DFT results

[r2SCAN and PBEsol+U] CaMn2P2 [P-3m1, no. 164]: ε_inf = 10.2, ionic dielectric constant = 4.71, index of refraction = 3.19, birefringence magnitude = 0.035, reflectivity below the band gap = 0.274, electronic contribution to the polarizability = 17.5 Å³ per formula unit
[r2SCAN meta-GGA] CuAg2Au [P4mm, no. 99]: volume = 15.9 Å^3/atom
[r2SCAN + SOC] Y2CoRh [P4/mmm, no. 123]: magnetic anisotropy energy density = 0.38 MJ/m³, E_MAE = 0.19 meV per magnetic atom
[r2SCAN meta-GGA] KCuC2 [P4_2/mmc, no. 131]: volume = 22.5 Å^3/atom; vs experiment: volume = 22.92 Å³/atom (diffraction)
[r2SCAN meta-GGA] TiCoNiCu [Pmmm, no. 47]: stiffness coefficient c11 = 280 GPa, stiffness coefficient c12 = 180 GPa, stiffness coefficient c13 = 160 GPa, stiffness coefficient c22 = 298 GPa, stiffness coefficient c23 = 135 GPa, stiffness coefficient c33 = 310 GPa
[r2SCAN meta-GGA] TiTaCAs [P63mc]: bulk elastic modulus = 206 GPa
[DFT (PBEsol)] InRh2Si [P4/mmm, no. 123], with the lattice vectors of MgRh2Si: ρλ perpendicular to the c-axis = 12.28 10⁻¹⁶ Ω m², ρλ figure of merit for c-axis transport = 11.40 10⁻¹⁶ Ω m²
[r2SCAN+rVV10] cubic NaCl (110) deposited on tetragonal CuInS2 (110): work of separation W_sep = 0.69 J/m², shortest distance across the interface = 2.57 Å, dipole potential step across the interface = -1.18 eV